formula; space group; measured; theory; remark; result
In2Al2NSb3; R3m; -; HSE06; -; calculated energy band gap 0.00 eV
β′-Mg₉Si₅; -; -; r2SCAN + SOC; The undoped crystal's own electrons and holes change the coefficient by 10 μV/K or more up to 10¹⁹ per cm³ at 300 K, up to 10¹⁹ at 600 K and up to 10²⁰ at 900 K, and the second set's often at heavier doping and lower temperature too. Those values, of which some even have their sign reversed, hang on the gap, and on giving electrons and holes the same relaxation time. r2SCAN usually makes a gap too narrow. HSE06 gives these bands a gap of 0.17 eV; "Seebeck coefficient S_a of the undoped material at 300 K -219 μV/K; Seebeck coefficient S_a of the undoped material at 600 K -183 μV/K; Seebeck coefficient S_a of the undoped material at 900 K -123 μV/K; thermoelectric power of the undoped crystal parallel to the c axis at 300 K 110 μV/K; thermoelectric power of the undoped crystal parallel to the c axis at 600 K 59 μV/K; thermoelectric power of the undoped crystal parallel to the c axis at 900 K 43 μV/K"
orthorhombic Na₂PtSe₂; Cmc2₁, #36; -; optB86b-vdW; -; "calculated density 5.89 g/cm³; energy above the convex hull of competing phases -25 meV/atom"
cubic HfCo₄Pt; F-43m, #216; -; r2SCAN; -; lowest optical-branch frequency at the BZ center (negative for an imaginary mode) -59.05 1/cm
tetragonal LaMgAlTe₄; I-4, #82; -; DD-r2SCANH with spin-orbit coupling; -; offset of the lowest direct gap above the band gap computed with DD-r²SCANH 0.06 eV
Yb(H2PO2)3; C2/m; -; r2SCAN+rVV10; -; "calculated direct band gap 1.01 eV; calculated band gap with SOC 0.72 eV"
monoclinic RbK₃Zn₂Pb₂; Pm, #6; -; r2SCAN; -; "minimum zinc–lead bond distance d_min 2.66 angstrom; minimum potassium–lead bond distance d_min 3.72 angstrom; shortest K–K bond length 3.77 angstrom; minimum rubidium–potassium bond distance d_min 3.78 angstrom"
orthorhombic BaGdCuTeSe₂; Cmcm, #63; -; r2SCAN+rVV10; -; ΔE to next VB (same spin) 0.08 eV
CuAl(001) (C2/m) grown on AgGaS₂(101) (I-42d); -; -; r2SCAN+rVV10; this method failed a lab check: work of separation; ideal work of separation 1.53 J m⁻²
monoclinic Mn₃Ti₃Te₂O₁₆; Cm, #8; -; r2SCAN+U; -; magnetic moment per atom 0.21 Bohr magnetons per atom
zircon GdVO₄; -; volume 13.86 Å³/atom (293 K, diffraction); r2SCAN; -; cell volume per atom 13.8 A^3/atom
HfNCl/ZrNI van der Waals heterostructure; -; -; r2SCAN+rVV10 with HSE06 band edges; this method failed a lab check: barrier for holes; band offset VBM(ZrNI) − VBM(HfNCl) 2.118 eV